First-principles data

1. HfNbC [R3m], on the lattice of TiNbC: DFT (PBEsol) lowest optical phonon at the zone centre (negative if imaginary) 177.7 cm⁻¹
2. MnAl4 [Cm]: r2SCAN meta-GGA states at the Fermi level 0.25 per eV per atom
3. Ti3Co2Ni [P4/mmm]: r2SCAN meta-GGA electrons per atom (filled shells, Ti 3d) 2.9, band centre from the Fermi level (filled shells, Ti 3d) -2.37 eV, electrons per atom (filled shells, Co 3d) 7.8, band centre from the Fermi level (filled shells, Co 3d) -2.72 eV, electrons per atom (filled shells, Ni 3d) 8.8, band centre from the Fermi level (filled shells, Ni 3d) -2.62 eV
4. Na2AgAlAs2 [No. 72]: r2SCAN meta-GGA field gradient Vzz (Al) -0.69 ×10²¹ V/m², field gradient's asymmetry (Al) 0.75, quadrupole coupling size (Al) 2.44 MHz, highest NQR line (Al) 0.672 MHz, field gradient Vzz (As) -2.93 ×10²¹ V/m², field gradient's asymmetry (As) 0.22
5. ZrAuSn2 [No. 123]: r2SCAN meta-GGA plasma frequency 5.64 eV, rms Fermi velocity 7.30 ×10⁵ m/s, resistivity times mean free path 12.7 ×10⁻¹⁶ Ω m², lowest plasma frequency 5.60 eV, highest plasma frequency 5.66 eV, resistivity times mean free path along best axis 12.6 ×10⁻¹⁶ Ω m²
6. Ti6Ga2Al [No. 189]: r2SCAN meta-GGA electrons per atom (filled shells, Al 3p) 2.6, band centre from the Fermi level (filled shells, Al 3p) -2.16 eV
7. Cd3BeSe4 [No. 215], V_Be: r²SCAN+rVV10 with HSE06 band edges zero phonon line (electron capture at charge -1) 1.19 eV, relaxation energy (electron capture at charge -1) 0.56 eV, mean phonon energy (electron capture at charge -1) 16 meV, lower bound on the Huang Rhys factor (electron capture at charge -1) 36.1, classical barrier to nonradiative capture (electron capture at charge -1) 0.17 eV, emission peak if radiative (electron capture at charge -1) 0.62 eV
8. InGeWO6 [No. 102]: r²SCAN+U shear modulus 112 GPa, Young's modulus 289 GPa, Poisson ratio 0.30, density 7.80 g/cm³, hydrostatic bulk modulus 234 GPa, universal anisotropy index 0.93
9. Ba2MgFeO6 [No. 225]: r²SCAN+U states at the Fermi level 0.45 per eV per atom
10. W2GeSi3 [No. 38]: PET-MAD-S 1.6 (machine-learned potential) volume 14 Å³/atom
11. YPt2Al3 [No. 191]: DFT (PBEsol) elastic constant C33 315.5 GPa, elastic constant C44 77.09 GPa, Drude plasma energy (mean over directions) 5.182 eV, Drude plasma energy (in the basal plane) 4.878 eV, Drude plasma energy (along c) 5.742 eV, resistivity times mean free path, ρλ (mean over directions) 13.27 10⁻¹⁶ Ω m²
12. hexagonal TaB2: r²SCAN0 formation energy -0.7 eV/atom; vs measured: formation enthalpy -209.3 kJ/mol (298 K)
13. Zr2GaC [P63/mmc]: r2SCAN meta-GGA resistivity times mean free path along worst axis 65.3 ×10⁻¹⁶ Ω m²
14. Ba2P7Cl [No. 11], holes: HSE06 + spin-orbit coupling highest power factor over relaxation time (with a coefficient of at least 100 microvolt per K, 300 K) 13 ×10¹⁰ W/(m K² s)
15. tetradymite (Bi2Te2S) [R-3m], at 300 K: r²SCAN+rVV10 lattice thermal conductivity (a) 2.7 W/(m K), lattice thermal conductivity (b) 2.7 W/(m K), lattice thermal conductivity (c) 0.77 W/(m K)
16. ScTiNi2Sn2 [No. 160]: r2SCAN meta-GGA calculated band gap 0.0 eV
17. CaZrSi2O7 [No. 5]: MACE-MPA-0 (machine-learned potential) volume 13 Å³/atom; vs measured: volume 12.38 Å³/atom (diffraction)
18. CaMgGeO4 olivine: r2SCAN meta-GGA highest polar longitudinal frequency 833 cm-1
19. Fm-3m ZrN(100) on R-3c IrF3(01-12): r²SCAN+rVV10 shortest distance across 2.20 Å, interface dipole -5.22 eV
20. AgMg2GaTe4(110) [No. 121], AgGaTe2 termination above Te, from the bulk band edges: HSE06 hybrid DFT surface electron affinity 3.8 eV
21. Na2CaOsCl8 [No. 10]: r²SCAN+rVV10 mean electron effective mass 45.00 m_e
22. Cs4MnSbCl12 [No. 123]: r²SCAN+U+rVV10 energy above hull 0.0 meV/atom, density 3.52 g/cm³, formation energy with spin-orbit coupling -1.676 eV/atom
23. GeSi7O16 [No. 152], conduction electrons: r²SCAN + spin-orbit coupling highest power factor over relaxation time (300 K) 2.9 ×10¹⁰ W/(m K² s), highest power factor over relaxation time (600 K) 8.6 ×10¹⁰ W/(m K² s), highest power factor over relaxation time (900 K) 14 ×10¹⁰ W/(m K² s)
24. Mn6ZnGe6 [No. 191]: r2SCAN meta-GGA electrons per atom (filled shells, Ge 4p) 3.0, band centre from the Fermi level (filled shells, Ge 4p) -3.76 eV
25. L12 TaIr3 [Pm-3m]: r2SCAN meta-GGA absorption of a small sphere in water (400 to 700 nm) 5.4 μm²/μm³, absorption of a small sphere in water (700 to 1350 nm) 3.7 μm²/μm³
26. KLiHg2F8 [No. 2]: HSE06 hybrid DFT calculated least direct gap 2.30 eV, calculated band gap with spin-orbit coupling 2.27 eV
27. Ti2Al2Hf2C5 [No. 166], B_C (5-fold site), 1-in-15 replacement: HSE03 density of states within about 0.4 eV of the Fermi level 0.151 states/eV per atom
28. rhombohedral double perovskite Sr2CrOsO6, 189Os Mössbauer parameters: r2SCAN meta-GGA isomer shift against a source of ¹⁸⁹Ir (Os) 0.10 mm/s
29. Pd3Bi4 [No. 12]: r2SCAN meta-GGA interband ε2 (0.5 eV) 86, interband ε2 (0.75 eV) 57, interband ε2 (1 eV) 44, interband ε2 (1.25 eV) 39, interband ε2 (1.5 eV) 35, interband ε2 (2 eV) 23
30. Ba2CuF6 [No. 64]: r2SCAN meta-GGA other spins edge below the valence band top 0.38 eV, other spins edge above the conduction band bottom 3.44 eV
31. Na3Tl3CoF8 [No. 166]: HSE06 hybrid DFT calculated band gap 2.5 eV
32. La3CuGeS7 [No. 173]: r2SCAN meta-GGA highest mode slope 5.2 cm-1/GPa, highest mode Gruneisen parameter 0.80, least Gruneisen parameter of modes from 50 cm-1 0.5, bulk modulus 64 GPa